{"formula": "Mg4Rh2SnGe", "sg": "P-6m2", "xc": "HSE06", "calculated energy band gap [eV]": 0.0}
{"formula": "tetragonal Nb5 W2", "sg": "I4/mmm, no. 139", "xc": "r2SCAN", "Nb 4d partial density of states at the Fermi level per eV per Nb atom": 0.97, "W 5d partial density of states at the Fermi level per eV per W atom": 0.47}
{"formula": "orthorhombic Ga2 Hf1 Sc1", "sg": "Amm2, no. 38", "xc": "r2SCAN", "remark": "metallic, and in good metals electrons carry most of the heat", "B/G ratio": 1.62, "speed of sound (longitudinal) [km s⁻¹]": 4.97, "transverse elastic wave velocity v_t [km s⁻¹]": 2.89, "average sound velocity [km s⁻¹]": 3.21, "Debye temperature T_D [K]": 357, "lower limit of lattice thermal conductivity [W/m·K]": 0.84}
{"formula": "interface between Sc5Si3 and 4H-SiC(0001)", "xc": "r2SCAN", "interfacial energy γ [J/m2]": 1.44}
{"formula": "NH4KI2", "sg": "I41/amd", "xc": "r2SCAN", "m_e* (∥ ab) [mₑ]": 0.36, "m_e* along c [mₑ]": 0.35}
{"formula": "monoclinic Cu2 Ge1 Pd6", "sg": "C2/m, no. 12", "xc": "r2SCAN", "Bader volume averaged over Pd sites [Å3]": 15.4, "Bader volume averaged over Cu sites [Å3]": 11.1, "Bader volume averaged over Ge sites [Å3]": 12.8}
{"formula": "YRuVO6", "sg": "P-1", "xc": "r2SCAN", "largest atomic magnetic moment [μB]": 0.62, "μ_0M_s [T]": 0.00, "ferromagnetic stabilization energy relative to the lowest competing magnetic order [meV per magnetic atom]": -49}
{"formula": "NiAu6Zn5", "sg": "Immm", "xc": "r2SCAN", "imaginary part of the interband dielectric function at 3 eV": 8.3, "imaginary part of the interband dielectric function at 5 eV": 4.7}
{"formula": "monoclinic Ac2 Cs2 Se6 Zr1", "sg": "C2/m, no. 12", "case": "V_Cs, growth conditions most conducive to defect formation", "xc": "r²SCAN+rVV10 with HSE06 band edges", "remark": "further charges may be stable", "formation energy (E_F = E_g/2) [eV]": 0.72}
{"formula": "amorphous Hf73La21Ti6 oxide", "xc": "r²SCAN+rVV10", "remark": "a learned potential made the glass; this method failed its lab check; its conductivities tend to be low", "100 K thermal conductivity by the Allen-Feldman (AF) method [W/m·K]": 0.394, "150 K thermal conductivity by the Allen-Feldman (AF) method [W/m·K]": 0.540, "200 K thermal conductivity by the Allen-Feldman (AF) method [W/m·K]": 0.650, "250 K thermal conductivity by the Allen-Feldman (AF) method [W/m·K]": 0.730, "400 K thermal conductivity by the Allen-Feldman (AF) method [W/m·K]": 0.857, "500 K thermal conductivity by the Allen-Feldman (AF) method [W/m·K]": 0.896}
{"formula": "half-Heusler MnNiSb", "sg": "F-43m, no. 216", "xc": "B3LYP", "net magnetic moment μ [Bohr magnetons per atom]": 1.4, "experiment": "saturation moment per atom 1.34 μB (polycrystal, 5 K, SQUID magnetometry)"}
{"formula": "monoclinic Bi2 Pt1 Se2 Sn2", "sg": "C2/m, no. 12", "xc": "r²SCAN+rVV10", "Fermi-level DOS including spin-orbit effects [per eV per atom]": 0.56}